Simulation summary

RhCd$_{3}$Cu$_{4}$ (I4/mmm) / PBEsol+DMFT / electronic heat capacity coefficient γ: 7.088 mJ/(mol K²)
Y$_{2}$Au$_{3}$Zn$_{9}$ (Cmcm) / r2SCAN / energy above hull: 19 meV/atom / cohesive energy: 2.69 eV/atom / states at Fermi level: 0.43 per eV per atom / unenhanced Sommerfeld coefficient: 14.0 mJ/(mol K²) / density: 9.53 g/cm³ / formation energy with spin-orbit coupling: -0.441 eV/atom
amorphous SiO$_{2}$-P$_{2}$O$_{5}$-B$_{2}$O$_{3}$ (17.3 mol% P$_{2}$O$_{5}$ and 16 mol% B$_{2}$O$_{3}$, balance SiO$_{2}$) / r²SCAN+rVV10 (remark: a learned potential made the glass; the cells have voids) / vibrational entropy at 300 K: 1.68 k_B per atom / zero-point energy: 111 meV/atom
Hf2NbVGe2 (Immm) / r2SCAN / energy above hull: 3 meV/atom / cohesive energy: 5.96 eV/atom / states at Fermi level: 0.42 per eV per atom / unenhanced Sommerfeld coefficient: 6.00 mJ/(mol K²) / density: 10.34 g/cm³ / formation energy with spin-orbit coupling: -0.693 eV/atom
Pd5ZnSe (P4/mmm) / r2SCAN / isochoric heat capacity (50 K): 63.7 J/(mol K) / isochoric heat capacity (100 K): 126.0 J/(mol K) / isochoric heat capacity (200 K): 159.6 J/(mol K) / isochoric heat capacity (298 K): 167.3 J/(mol K) / isochoric heat capacity (600 K): 172.9 J/(mol K) / isochoric heat capacity (1000 K): 174.3 J/(mol K)
BaSnTe2F (P4/nmm) / r²SCAN+rVV10 / energy above hull: 55 meV/atom / cohesive energy: 4.08 eV/atom / states at Fermi level: 0.41 per eV per atom / unenhanced Sommerfeld coefficient: 4.80 mJ/(mol K²) / density: 6.05 g/cm³ / formation energy with spin-orbit coupling: -1.767 eV/atom
Ir$_{2}$RhAl$_{3}$ (Cmmm) / PBEsol+DMFT / electronic heat capacity coefficient γ: 4.332 mJ/(mol K²)
Lu$_{2}$O$_{2}$S (lutetium oxysulfide) (P$\bar{3}$m1) / r2SCAN / isochoric heat capacity (50 K): 21.5 J/(mol K) / isochoric heat capacity (100 K): 52.0 J/(mol K) / isochoric heat capacity (200 K): 88.5 J/(mol K) / isochoric heat capacity (298 K): 104.5 J/(mol K) / isochoric heat capacity (600 K): 119.0 J/(mol K) / isochoric heat capacity (1000 K): 122.5 J/(mol K)
Rh$_{4}$AgCu (Amm2), on the lattice of Co4AgCu / PBEsol+DMFT / electronic heat capacity coefficient γ: 24.636 mJ/(mol K²)
CoIr$_{3}$ (P$\bar{6}$m2) / r2SCAN / energy above hull: 48 meV/atom / cohesive energy: 6.48 eV/atom / states at Fermi level: 0.91 per eV per atom / unenhanced Sommerfeld coefficient: 8.60 mJ/(mol K²) / density: 19.46 g/cm³ / formation energy with spin-orbit coupling: 0.041 eV/atom
VCo$_{2}$Pb (Fm$\bar{3}$m) / PBEsol+DMFT / electronic heat capacity coefficient γ: 50.16 mJ/(mol K²)
PtCo$_{4}$Ni$_{3}$ (Pmm2) / PBEsol+DMFT / electronic heat capacity coefficient γ: 147.36 mJ/(mol K²)
Ag2MoO4 (Fd-3m) / r2SCAN / isochoric heat capacity (50 K): 56.7 J/(mol K) / isochoric heat capacity (100 K): 93.1 J/(mol K) / isochoric heat capacity (200 K): 126.7 J/(mol K) / isochoric heat capacity (298 K): 142.8 J/(mol K) / isochoric heat capacity (600 K): 163.8 J/(mol K) / isochoric heat capacity (1000 K): 170.1 J/(mol K) [experimental value: heat capacity 146.2 J/(mol K) (298.15 K, low-temperature calorimetry)]
TmRhSn (P$\bar{6}$2m) / r2SCAN (remark: 4f levels left out) / energy above hull: 0.0 meV/atom / states at Fermi level: 0.53 per eV per atom / unenhanced Sommerfeld coefficient: 3.75 mJ/(mol K²) / density: 10.69 g/cm³ / formation energy with spin-orbit coupling: -0.975 eV/atom
Tl$_{7}$Sb$_{2}$ (Im$\bar{3}$m) / r²SCAN+rVV10 / energy above hull: 7 meV/atom / cohesive energy: 2.48 eV/atom / states at Fermi level: 0.39 per eV per atom / unenhanced Sommerfeld coefficient: 8.19 mJ/(mol K²) / density: 10.4 g/cm³ / formation energy with spin-orbit coupling: -0.005 eV/atom [experimental value: density 10.67 g/cm³ (single crystal, X-ray diffraction)]
Ca2MgBiN (P4/mmm) / r2SCAN / vibrational entropy (50 K): 16.5 J/(mol K) / vibrational entropy (100 K): 49.5 J/(mol K) / vibrational entropy (200 K): 108.5 J/(mol K) / vibrational entropy (298 K): 151.5 J/(mol K) / vibrational entropy (600 K): 234.0 J/(mol K) / vibrational entropy (1000 K): 296.5 J/(mol K)
V$_{5}$P$_{2}$N (Pbam), element: V / r²SCAN, harmonic / ratio of the lowest phonon gap's upper edge to its lower (1 if there is no gap) by r2SCAN: 1.02 / zero-point energy by r2SCAN: 58.8 meV per atom / vibrational entropy at 298 K by r2SCAN: 152.8 J/(mol K) / mean frequency of V's vibrations by r2SCAN: 257 cm⁻¹ / mean force constant of V by r2SCAN: 223 N/m / root-mean-square displacement of V along one axis at 0 K by r2SCAN: 0.0382 Å
Zr2RhIn (P4/mmm) / r2SCAN / energy above hull: 96 meV/atom / cohesive energy: 5.38 eV/atom / states at Fermi level: 0.73 per eV per atom / unenhanced Sommerfeld coefficient: 6.92 mJ/(mol K²) / density: 8.38 g/cm³
Zr4Te5Se (C2/m) / r²SCAN+rVV10 / energy above hull: 77 meV/atom / cohesive energy: 5.02 eV/atom / states at Fermi level: 0.32 per eV per atom / unenhanced Sommerfeld coefficient: 7.4 mJ/(mol K²) / density: 6.61 g/cm³ / formation energy with spin-orbit coupling: -1.097 eV/atom
CaPd$_{2}$Ga$_{3}$ (P6/mmm) / PET-OMAD-S (machine-learned potential) / lowest optical phonon at the zone centre (negative if imaginary): 30.45 cm⁻¹ / mean linear thermal expansion coefficient at 300 K: 15.08 10⁻⁶/K / thermal expansion coefficient across the c axis at 300 K: 18.03 10⁻⁶/K / thermal expansion coefficient along the c axis at 300 K: 9.174 10⁻⁶/K / mean Grüneisen parameter at 300 K: 1.820 / heat capacity at constant pressure at 300 K: 147.54 J/(mol K)
Ag$_{4}$AsSe$_{4}$Cl (I$\bar{4}$), temperature: 600 / self-consistent phonons (a learned potential corrected by r²SCAN, on DFT's structure as the potential relaxed it when warm) / lowest static frequency in the superlattice at 600 K by SCPH in a potential corrected to r2SCAN: 15 cm⁻¹ / static frequency of the softest mode that doubles the cell at 600 K by SCPH in a potential corrected to r2SCAN: 15 cm⁻¹ / static frequency of the lowest optical mode at Γ at 600 K by SCPH in a potential corrected to r2SCAN: 23 cm⁻¹ / anharmonicity σ at 600 K by SCPH in a potential corrected to r2SCAN: 0.51 / vibrational free energy at 600 K by SCPH in a potential corrected to r2SCAN: -228.5 meV per atom / vibrational entropy at 600 K by SCPH in a potential corrected to r2SCAN: 617 J/(mol K)
Mg$_{4}$Pt$_{5}$In (P4/mmm) / r2SCAN / energy above hull: 30 meV/atom / cohesive energy: 4.59 eV/atom / states at Fermi level: 0.24 per eV per atom / unenhanced Sommerfeld coefficient: 5.7 mJ/(mol K²) / density: 12.41 g/cm³ / formation energy with spin-orbit coupling: -0.785 eV/atom
hcp iron (Fe) (P6$_{3}$/mmc) / PBEsol+DMFT / electronic heat capacity coefficient γ: 4.221 mJ/(mol K²) [experimental value: Fe (phase not stated): Sommerfeld coefficient 5.1 mJ/(mol K²) (1 to 20 K)]
BaSrCuGe (R3m) / r²SCAN+rVV10 / energy above hull: 113 meV/atom / cohesive energy: 3.49 eV/atom / states at Fermi level: 0.67 per eV per atom / unenhanced Sommerfeld coefficient: 6.28 mJ/(mol K²) / density: 4.33 g/cm³